First-principles data

According to DFT-r2SCAN, LiCa2Ge2 in P4/mbm has a calculated density of 3.19 g/cc, an energy above the convex hull of competing phases of 54 meV atom⁻¹, a cohesive energy of the solid of 3.30 eV atom⁻¹ and a total DOS at the Fermi energy of 0.25 per eV per atom. As measured, K2Ca(CO3)2 (R-3m) has a highest zone-centre phonon of 1401 cm⁻¹ (Raman spectroscopy). At the DFT-r2SCAN level, bütschliite K2Ca(CO3)2 (remark: without LO-TO splitting) shows a highest-frequency Γ mode without LO–TO splitting of 1432 cm-1. When TcO2 (P21/c) is measured, the formation enthalpy is -103.4 kcal/mol, or -1.495 eV/atom (298 K). At the DFT-r2SCAN level, technetium dioxide in P42/mnm shows a formation energy from the elements of -1.67 eV atom⁻¹. According to DFT-PBE, the (110) ordered CuHg0.5Zn0.5 surface in Pmmm (4.3 Å thick film) has a vacuum work function of 4.39 eV. At the r2SCAN+rVV10 level, LiAlSb in P-3m1 shows a calculated density of 3.58 g/cc and a cohesive energy of the solid of 3.07 eV atom⁻¹. When unstrained CdTe (zincblende, F-43m) is measured, the electron mass is 0.11 m_e (300 K). According to revTPSS, zinc-blende cadmium telluride in F-43m (-3% axial strain along [111] at fixed cross-section) has an electron effective mass of 0.08 m_0. According to DFT-HSE06, K2Zn(CO3)2 in R-3m has a calculated smallest direct gap of 5.05 eV. At the r2SCAN+rVV10 level, BaHg2I2 in P-3m1 shows a volume of 45.4 Å³ per atom. According to DFT-r2SCAN, TiSiC2 in P3m1 (+2% uniaxial strain along [1-100], other dimensions held) has a strain energy of 4.904 meV atom⁻¹ and a uniaxial normal stress (compression negative) of 6.821 GPa. At the DFT-HSE06 level, ZrPtS2Se2 in P2/m shows a calculated band gap of 0.95 eV. According to r2SCAN+rVV10 with independent particles and HSE06's gap, at long wavelengths, WSi2As2P2 in R3m has a Δn(ω→0) in the IPA of 0.737 and a static refractive index in the independent-particle approximation of 3.81. According to DFT-r2SCAN, strontium subnitride in R-3m has a volume of 29.8 Å³ per atom. At the DFT-r2SCAN level, Ga3Ge4P3 in Imm2 shows a calculated density of 4.62 g/cc, an energy above the convex hull of competing phases of 40 meV atom⁻¹ and a cohesive energy of the solid of 3.69 eV atom⁻¹. According to DFT-r2SCAN, face-centered cubic platinum (at 5 gigapascals) has an average DOS within approximately ±0.2 eV of the Fermi level of 1.711 states/eV per atom and an average band velocity magnitude at EF of 4.378 10⁵ m/s. At the r2SCAN+rVV10 level, a two-dimensional crystal of manganese(III) chloride in P3212 (1L) (remark: not the ground state) shows an energy of cleavage of 0.15 J m⁻². At the DFT-HSE06 level, ordered Cs0.5Rb0.5Sn in C2/c shows a calculated band gap of 1.19 eV.